{"formula": "In4Sb3Te", "sg": "P-43m", "xc": "r²SCAN+rVV10", "volume per atom [A^3/atom]": 36.4}
{"formula": "zirconium platinum germanide (ZrPtGe)", "sg": "#216", "case": "-2% (111) biaxial strain", "xc": "MACE-MPA-0 (machine-learned potential)", "volume per atom [A^3/atom]": 19.4, "lab value": "unstrained ZrPtGe (Pnma): volume 16.91 Å³/atom (295 K, diffraction)"}